compound  symmetry  case  theory  remark  volume [Å3/atom]  experiment
CdGeAsSb  Cc  +1% isotropic strain within the (100) plane  PET-OMat-S (machine-learned potential)  -  29.9  -
rocksalt ScN  -  -  SevenNet-0 (machine-learned potential)  -  11.5  volume = 10.94 Å³/atom (diffraction)
MnV5Cr2  I4/mmm  -  r2SCAN meta-GGA  doubtful: a missing or small moment may come from starting with too little spin, or none  12.2  -
ScRu3Be2Al6  P6/mmm  -  DFT (PBEsol)  -  13.8  -